Computed values

## Fe-Ni compound Fe₂Ni (space group P3̄m1)
r2SCAN results
atomic volume: 11.5 Å³ per atom

## YNiSi2 (space group Cmcm)
r2SCAN results
first-neighbor distance r(Ni–Si): 2.25 Å
first-neighbor distance r(Y–Si): 3.01 Å

## Pt₃Ti₂S₄Se₆ (space group P3m1)
vdW-DF-cx results
density of electronic states g(E) within roughly 0.4 eV on either side of the Fermi level: 0.313 states/eV per atom

## lanthanum platinum nitride (La₂PtN₂) (space group I4/mmm)
r2SCAN results
compression modulus: 127 GPa

## orthorhombic YF₃ (010)/rutile IrO₂ (100) junction
r²SCAN+rVV10 results
remark: this method missed its lab check
out-of-plane static dielectric constant of the film: 8.95

## copper tantalum nitride (CuTaN₂) (space group Pna2₁)
HSE06 results
theoretical minimum direct energy gap: 2.75 eV
theoretical band gap with SOC: 2.46 eV
density: 8.84 g cm⁻³
energy relative to the most stable decomposition products: 224 meV atom⁻¹
measured: CuTaN2 (R-3m): optical gap = 1.5 eV (powder, diffuse reflectance)

## Rb2CdTiS4 (space group Pmmn)
r²SCAN+rVV10 results
m*_DOS (electrons): 1.8 m₀
CB effective density of states at 300 K: 5.8e+19 per cm³
energy of the next conduction band above the lowest one: 0.04 eV
effective mass (holes): 1.7 m₀
density of states effective mass of holes: 1.8 m₀
N_v at 300 K: 5.9e+19 per cm³

## V-Ir-Ga compound V₄Ir₅Ga (space group P4/mmm)
r2SCAN results
E_f: -0.56 eV atom⁻¹

## HfMnPt6 (space group P4/mmm)
r2SCAN results
absolute value of the nuclear quadrupole coupling constant of manganese: 3.87 MHz
highest-frequency Mn NQR line: 1.16 MHz

## KBOF2 (space group P21/c), S on F's site, site 4e at 0.09 0.72 0.37
r²SCAN with HSE06 band edges results
zero-phonon line for electron capture in charge state 0: 4.26 eV
E_rel (e⁻ capture at q = 0): 1.37 eV
average vibrational quantum for electron capture by a centre of charge 0: 78 meV
peak emission energy E_em for electron capture at charge 0 (if radiative): 2.89 eV
PL band width W(300 K) for electron capture by the 0 state: 0.81 eV

## AuP3 (space group Pmmn)
HSE06 results
theoretical bandgap: 0.00 eV

## silver palladium sulfide (AgPd₃S₄) (space group P4₂/m)
r2SCAN results
volume-normalized absorption cross section of a small nanosphere in water (400–700 nm): 13 μm²/μm³
volume-normalized absorption cross section of a small nanosphere in water (700–1350 nm): 4.8 μm²/μm³

## calcium ruthenium oxide (Ca₇Ru₂O₁₂) (space group R32)
HSE06 results
theoretical minimum direct energy gap: 2.88 eV

## bismuth orthoniobate (BiNbO₄) (space group C2)
r2SCAN results
bismuth electric field gradient (V_zz): 42.4 ×10²¹ V/m²
bismuth electric field gradient (EFG) asymmetry parameter: 0.91
absolute value of the nuclear quadrupole coupling constant of bismuth: 433 MHz
highest-frequency Bi NQR line: 67.1 MHz
niobium electric field gradient (V_zz): -14.7 ×10²¹ V/m²
niobium electric field gradient (EFG) asymmetry parameter: 0.33

## potassium sodium niobium oxide (K₂NaNbO₄) (space group I4̄)
r2SCAN results
convex hull distance ΔE_hull: 33 meV atom⁻¹
E_coh: 4.95 eV atom⁻¹
density: 2.99 g cm⁻³

## Y-Mg-Cu-Sn compound Y₃Mg₃CuSn₂ (space group P6̄2m)
r2SCAN results
Y-4d N(E_F) per eV per Y atom: 0.58
Cu-3d N(E_F) per eV per Cu atom: 0.025
Sn-5s N(E_F) per eV per Sn atom: 0.002
Sn-5p N(E_F) per eV per Sn atom: 0.13